crystal & symmetry & case & functional & remark & result & experiment \\
\hline
BaLi2GeTe3S & Cm & - & hybrid DFT (HSE06) & - & calculated least direct gap 1.21 eV; calculated band gap with spin-orbit coupling 1.21 eV; calculated least direct gap with spin-orbit coupling 1.21 eV & - \\
Zn2MgSe3 & Imm2 & - & hybrid DFT (HSE06) & - & calculated least direct gap 2.82 eV & - \\
α-NpNa2O4 & - & - & hybrid DFT (HSE06) & - & calculated least direct gap 3.43 eV & - \\
PuNaRbBr6 & P-31c & - & hybrid DFT (HSE06) & - & calculated least direct gap 2.28 eV & - \\
SnCaF4 & P4/mmm & - & hybrid DFT (HSE06) & - & calculated least direct gap 5.10 eV; calculated band gap with spin-orbit coupling 4.49 eV; density 4.29 g/cm³; energy above competing phases 82 meV/atom & - \\
Li2C2O4·8H2O & P-1 & - & hybrid DFT (HSE06) & - & calculated least direct gap 5.34 eV & - \\
NbBa3F10 & Cmcm & - & hybrid DFT (HSE06) & - & calculated least direct gap 3.54 eV & - \\
BaNiP2O8 & P-3 & - & hybrid DFT (HSE06) & - & calculated least direct gap 2.77 eV; calculated band gap with spin-orbit coupling 2.74 eV & - \\
NbO4C & P42/mnm & - & r²SCAN+rVV10 & - & calculated least direct gap 0.64 eV & - \\
Magnéli phase tetratitanium heptoxide & - & structure from r2SCAN with a Hubbard U correction & B3LYP & - & calculated least direct gap 1.53 eV & - \\
C9H16N3O5P & P-1 & - & hybrid DFT (HSE06) & - & calculated least direct gap 4.35 eV; calculated band gap with spin-orbit coupling 4.33 eV & - \\
IrInBiO6 & P-31c & - & hybrid DFT (HSE06) & - & calculated least direct gap 0.72 eV & - \\
BeB2C2 & Pmmn & - & hybrid DFT (HSE06) & - & calculated least direct gap 1.68 eV & - \\
Ga2In3Cu3P2S6 & P-42c & - & hybrid DFT (HSE06) & - & calculated least direct gap 1.63 eV & - \\
GaAs (gallium arsenide) & - & r²SCAN-relaxed geometry & B3LYP & - & calculated least direct gap 1.44 eV & band gap = 1.5 eV (zincblende) \\
Al2BaAs2O7 & R32 & - & hybrid DFT (HSE06) & - & calculated least direct gap 5.72 eV & - \\
C12H10Br2CdN4S2 & C2/c & - & hybrid DFT (HSE06) & - & calculated least direct gap 2.22 eV; calculated band gap with spin-orbit coupling 2.16 eV & - \\
Fe2CaCl6 & C2/m & - & hybrid DFT (HSE06) & - & calculated least direct gap 3.41 eV & - \\
Ba3W2O9 & R-3m & - & hybrid DFT (HSE06) & - & calculated least direct gap 4.16 eV; calculated band gap with spin-orbit coupling 4.08 eV; calculated least direct gap with spin-orbit coupling 4.08 eV & - \\
DyPrNa2O4 & I-4m2 & - & hybrid DFT (HSE06) & 4f levels left out & calculated least direct gap 5.22 eV & - \\
MgBrCl (magnesium bromide chloride) & C2/m & - & r²SCAN+rVV10 & - & calculated least direct gap 5.55 eV & - \\
WCa3N4 & Pnma & - & DFT (r2SCAN) & - & calculated least direct gap 2.79 eV; calculated band gap with spin-orbit coupling 2.77 eV & - \\
ErNa3Cl6 & P21/c & - & r²SCAN+rVV10 & 4f levels left out & calculated least direct gap 6.01 eV & - \\
YBiAl2O6 & Pmn21 & - & DFT (r2SCAN) & - & calculated least direct gap 3.88 eV & - \\
Ba3B2S6 & C2/c & - & hybrid DFT (HSE06) & - & calculated least direct gap 3.11 eV; calculated band gap with spin-orbit coupling 3.10 eV & - \\
ScVO4 & P2/c & - & hybrid DFT (HSE06) & - & calculated least direct gap 3.55 eV & ScVO4 (I41/amd): optical gap = 3.49 eV (77 K, lowest band of the luminescence excitation spectrum) \\
Cs2KInSb2 & Ibam & - & hybrid DFT (HSE06) & - & calculated least direct gap 1.58 eV; calculated band gap with spin-orbit coupling 1.33 eV; calculated least direct gap with spin-orbit coupling 1.41 eV & - \\
Mg5SeS4 & R-3m & - & hybrid DFT (HSE06) & - & calculated least direct gap 3.96 eV; calculated band gap with spin-orbit coupling 2.81 eV & - \\
Bi2Sr4O & I4mm & - & hybrid DFT (HSE06) & - & calculated least direct gap 1.60 eV; calculated band gap with spin-orbit coupling 0.88 eV; calculated least direct gap with spin-orbit coupling 1.05 eV & - \\
LaRhO3 & Pnma & on the r2SCAN structure & PBEsol-1/2 & - & calculated least direct gap 0.55 eV & band gap = 1.6 eV (perovskite, approximate value) \\
SnBeTe2 & I-42d & - & HSE06+D3 & - & calculated least direct gap 0.38 eV; calculated band gap with spin-orbit coupling 0.09 eV; density 5.81 g/cm³; energy above competing phases 232 meV/atom & - \\
Sc2YN3 & Immm & - & hybrid DFT (HSE06) & - & calculated least direct gap 1.59 eV; calculated band gap with spin-orbit coupling 0.95 eV & - \\